{"formula": "orthorhombic AcTeBr", "sg": "Pnma", "xc": "r2SCAN+rVV10", "calculated direct band gap with SOC [eV]": 1.18}
{"formula": "C14H12Br4Hg2N4", "sg": "P-1", "xc": "r2SCAN+rVV10", "calculated direct band gap with SOC [eV]": 2.77}
{"formula": "trigonal Bi2Pb5Te2Se6", "sg": "P-3m1", "xc": "r2SCAN+rVV10", "calculated direct band gap with SOC [eV]": 0.08}
{"formula": "monoclinic LaBaO2I", "sg": "P21/m", "xc": "r2SCAN+rVV10", "calculated direct band gap with SOC [eV]": 4.20}
{"formula": "Tl2HfI6", "sg": "R-3", "xc": "r2SCAN+rVV10", "calculated direct band gap with SOC [eV]": 2.23}
{"formula": "monoclinic PaIn2NaSe4", "sg": "P2/m", "xc": "r2SCAN+rVV10", "calculated direct band gap with SOC [eV]": 0.44}
{"formula": "K2Sb2Se5", "sg": "P-1", "xc": "r2SCAN+rVV10", "calculated direct band gap with SOC [eV]": 1.03}
{"formula": "cubic HfAg3RbSe4", "sg": "P-43m", "xc": "r2SCAN+rVV10", "calculated direct band gap with SOC [eV]": 2.10}
{"formula": "monoclinic TaSrF7", "sg": "P21/m", "xc": "r²SCAN", "calculated direct band gap with SOC [eV]": 6.33}
{"formula": "tetragonal CsAuCl3 perovskite", "sg": "I4/mmm", "xc": "r2SCAN+rVV10", "calculated direct band gap with SOC [eV]": 0.57}
{"formula": "monoclinic Hg2TeBr3", "sg": "P21/c", "xc": "r2SCAN+rVV10", "calculated direct band gap with SOC [eV]": 2.08, "measured": "band gap 2.03 eV (optical absorption edge)"}
{"formula": "hexagonal Zn4BiKO7", "sg": "P63mc", "xc": "r²SCAN", "calculated direct band gap with SOC [eV]": 0.47}
{"formula": "TeO2", "sg": "Ima2", "xc": "r²SCAN", "calculated direct band gap with SOC [eV]": 3.19, "measured": "TeO2 (alpha-TeO2 (paratellurite), P41212): smallest direct gap 3.79 eV (powder, diffuse reflectance spectroscopy)"}
{"formula": "rhombohedral Tl2SrPo2", "sg": "R-3m", "xc": "r2SCAN+rVV10", "calculated direct band gap with SOC [eV]": 0.71}
{"formula": "monoclinic C10H8I4N2Pd", "sg": "P21/c", "xc": "r2SCAN+rVV10", "calculated direct band gap with SOC [eV]": 1.90}
{"formula": "Rb2SbOF5", "sg": "I4mm", "xc": "r²SCAN", "calculated direct band gap with SOC [eV]": 3.99}